First-principles data

formula; symmetry; system; method; remark; result; experimental value
Li3Tl3VCl8; R-3m; -; r2SCAN+U+rVV10; -; "electron mass (in the ab plane) 0.41 m_e; electron mass (along c) 0.50 m_e"; -
Ta4C2SbAs; No. 187; -; DFT-r2SCAN; -; resistivity times mean free path along worst axis 13.8 ×10⁻¹⁶ Ω m²; -
Ti2W2C3; No. 139; -; PET-OMat-S (machine-learned potential); -; lowest optical phonon at the zone centre (negative if imaginary) 138.0 cm⁻¹; -
Zn3Al14O24; No. 119; -; DFT-HSE06; -; volume 9.4 Å³/atom; -
Ni3Pd2Pt6; No. 2; -; DFT-HSE06; -; calculated band gap 0.00 eV; -
magnesium dodecahydrododecaborate; No. 9; -; r2SCAN+rVV10; -; "electron mass (along b) 1.0 m_e; electron mass (along a) 2.8 m_e; electron mass (normal to the ab plane) 6.0 m_e"; -
Mg3MnBe2Al3; P-62m; -; DFT-PBEsol; -; net moment 0.00 μB/atom; -
CsFePO4·6H2O; Imm2; -; r2SCAN+U; -; density 2.56 g/cm³; -
MgBeSi2P4; No. 82; antisite silicon on the beryllium sublattice (Si_Be), in the growth that favours it most; r2SCAN with HSE06 band edges; further charges may be stable; formation energy with Fermi level in mid gap 0.19 eV; -
inverse spinel cobalt ferrite; No. 74; -; r2SCAN+U; in the model cell's axes, which needn't be the real crystal's; "elastic constant C11 310 GPa; elastic constant C12 122 GPa; elastic constant C13 152 GPa; elastic constant C33 267 GPa; elastic constant C44 80.7 GPa; elastic constant C66 55.1 GPa"; -
amorphous GeTeS (atomic ratio Ge:Te:S = 47:23:30); -; -; r2SCAN+rVV10; "a learned potential made the glass; this method failed its lab check; its conductivities tend to be low"; "Allen-Feldman thermal conductivity at 300 K 0.189 W/(m K); thermal diffusivity at 300 K 0.132 mm²/s"; -
NiAu3O6; No. 15; temperature: 300, grain: 50; r2SCAN+U; without scattering by spins; "lattice thermal conductivity in its best direction at 300 K by the Boltzmann equation in r2SCAN+U 17.97 W/(m K); mean lattice thermal conductivity with one isotope of each element at 300 K by the Boltzmann equation in r2SCAN+U 16.72 W/(m K); lattice thermal conductivity along a at 300 K by the Boltzmann equation in r2SCAN+U 16.74 W/(m K); lattice thermal conductivity along b at 300 K by the Boltzmann equation in r2SCAN+U 17.97 W/(m K); lattice thermal conductivity along c at 300 K by the Boltzmann equation in r2SCAN+U 15.78 W/(m K)"; -
HfSb; P213; (110) surface; DFT-r2SCAN; -; surface energy 1.21 J/m2; -
MgAgGa2; No. 15; -; DFT-r2SCAN; -; "mean Bader basin volume (Mg) 7.4 Å³; mean Bader basin volume (Ag) 24.6 Å³; mean Bader basin volume (Ga) 21.6 Å³"; -
TiSnO4; Cm; Sn vacancy, site 2a at 0.68 0 0.65; r2SCAN with HSE06 band edges; -; "transition level above valence band (+1/0) 1.17 eV; transition level below conduction band (+1/0) 2.50 eV; transition level above valence band (0/-1) 1.29 eV; transition level below conduction band (0/-1) 2.38 eV"; -
WPd7; No. 139; at 3 GPa; GFN1-xTB (tight binding); -; volume 15.5 Å³/atom; -
tetragonal molybdenum(IV) oxide; -; -1.5% biaxial strain in the (110) plane; PET-OMat-S (machine-learned potential); -; volume 11.7 Å³/atom; unstrained MoO2 (P42/mnm): volume 11.02 Å³/atom (diffraction)
TaB (010) [Cmcm]/TbHg (110) [Pm-3m] stack; -; -; r2SCAN+rVV10; -; "work of separation 3.61 J/m²; shortest distance across 2.95 Å; contact potential 0.924 eV"; -
gamma-TiAl; P4/mmm; -3% uniaxial strain along [001]; PET-MAD-S 1.6 (machine-learned potential); -; lowest optical phonon at the zone centre (negative if imaginary) 296.4 cm⁻¹; -
EuYAl6(BO3)8; C2; -; DFT-r2SCAN; -; "mean Bader charge (Eu) 2.17 e; mean Bader charge (Y) 2.31 e; mean Bader charge (Al) 2.61 e; mean Bader charge (B) 2.43 e; mean Bader charge (O) -1.65 e"; -
Sb4S3Te3; No. 10; atomically thin sheet, 3 layers; MACE-MPA-0+D3(BJ) (machine-learned potential); -; cleavage energy 0.44 J/m2; -
Ba2AgTeO6; No. 87; -; DFT-r2SCAN; -; elastic constant (C16) -2.3 GPa; -
perovskite caesium cadmium fluoride; -; -; DFT-r2SCAN; -; "nearest neighbours (Cd–F) 2.24 Å; nearest neighbours (Cs–F) 3.16 Å"; -
TiIrAuZn; P4mm; -; DFT-r2SCAN; metallic, and in good metals electrons carry most of the heat; "bulk over shear modulus 2.54; longitudinal sound speed 4.38 km/s; transverse sound speed 2.22 km/s; mean sound speed 2.49 km/s; Debye temperature 299 K; minimum lattice thermal conductivity 0.80 W/(m K)"; -
Rb2NbI2Cl4; No. 69; -; r2SCAN+rVV10; -; "mean field temperature 23 K; Curie Weiss temperature -22 K; magnon bandwidth 12 meV; fastest magnon speed 9.7 km/s; slowest magnon speed 1.2 km/s"; -
I4/mmm Ba2ZnN2(101) on C2/m BiSe2(10-1); -; -; r2SCAN+rVV10; -; "work of separation 1.31 J/m²; shortest distance across 2.17 Å; interface dipole -2.82 eV"; -
NiPdSb; No. 129; -; DFT-r2SCAN; -; "interband ε2 (0.5 eV) 31; interband ε2 (0.75 eV) 53; interband ε2 (1 eV) 33; interband ε2 (1.25 eV) 20; interband ε2 (1.5 eV) 16; interband ε2 (2 eV) 11"; -
Sr2MnIrO6; No. 87; -; r2SCAN+U; -; elastic constant (C16) 11.9 GPa; -
TaO2 (100) [P4_2/mnm]/Se (10-10) [P3_121] stack; -; -; r2SCAN+rVV10; -; "shortest distance across 2.48 Å; interface dipole -0.55 eV"; -
MgTiN2; No. 166; -; DFT-r2SCAN; -; energy of formation -1.58 eV/atom; -
TaWSSe3; No. 156; neutral tantalum vacancy (V_Ta) (next to 6 Se), 36-atom cell; optB88-vdW; -; density of states within about 0.4 eV of the Fermi level 0.333 states/eV per atom; -
Al7N2P2As3; Cm; on the lattice of Ga7N2P2As3; DFT-HSE06; doubtful; mean electron mass 0.41 m_e; -